First-principles data

monoclinic InS (indium monosulfide) [C2/c, #15] by GGA-PBE -> mass density 4.32 g/cm3, ΔE vs. competing phases 6 meV/atom, cohesive energy (E_coh) 3.22 eV per atom [lab value: InS (orthorhombic, Pnnm): density = 5.2 g/cm³ (298 K)]
orthorhombic MgHgCd [Amm2, #38] by r²SCAN -> mass density 8.86 g/cm3, ΔE vs. competing phases 36 meV/atom, cohesive energy (E_coh) 1.20 eV per atom, Fermi-level density of states 0.29 per eV per atom
magnesite (magnesium carbonate) [R-3c, #167] by PBE+D4 -> calculated smallest direct gap 5.550 eV
trigonal PrIrPtB [P3212, #153], without spin polarization by GGA-PBE -> atomic volume 17.2 Å3/atom
Na2PdCuH6 [Fm-3m] by GGA-PBEsol -> mass density 4.20 g/cm3, Fermi-level density of states 0.12 per eV per atom
hexagonal lithium phosphide [P63/mmc, #194], +1% (11-20) biaxial strain by GGA-PBE -> hole effective mass (harmonic mean over directions) 0.610 m₀, elastic strain energy 0.889 meV/atom, average in-plane stress (σ_xx + σ_yy)/2 (tensile > 0) 0.955 GPa
400 °C-annealed InAs with a GaAs content of 47% and zinc doping of 10^19.3 cm⁻³ (growth conditions: 600 °C, anion share 0.85, 10^−1 bar hydrogen) by r²SCAN -> log₁₀(p/cm⁻³) 19.30, acceptor transition level relative to the VBM 0.0188 eV, base-10 logarithm of the compensating charge per cubic centimeter 14.66, log10 concentration at the solubility limit (at./cm³) 20.01, chemical-potential supersaturation -0.268 eV
orthorhombic CeTa2B2 [Pmmn, #59], without spin polarization by GGA-PBE -> atomic volume 14.4 Å3/atom
CuAu-ordered Ga0.5Al0.5As [P-4m2, #115] by HSE -> calculated minimum direct band gap 1.97 eV
InZrSe2 [R-3m] by r²SCAN+rVV10 -> atomic volume 25.6 Å3/atom
tetragonal ordered In0.25Al0.75P [I-42m, #121] by HSE06@PBE -> calculated energy band gap 2.37 eV
tetragonal BaSe3 (barium triselenide) [P-421m, #113] by HSE -> calculated energy band gap 1.79 eV [lab value: band gap = 1.6 eV (powder, optical absorption edge)]
cubic LiSn [I213, #199] by r²SCAN -> mass density 5.00 g/cm3, ΔE vs. competing phases 9 meV/atom, cohesive energy (E_coh) 2.74 eV per atom, Fermi-level density of states 0.28 per eV per atom
Hg3SiO5 [P-1] by r²SCAN+rVV10 -> mass density 8.42 g/cm3, cohesive energy (E_coh) 3.58 eV per atom
HfZrCN [P4/mmm] by GGA-PBE (remark: without LO-TO splitting) -> ω_max(Γ) 538 1/cm
rhombohedral BaPb2Bi2Sb2 [R-3m, #166] by r²SCAN -> atomic volume 37.2 Å3/atom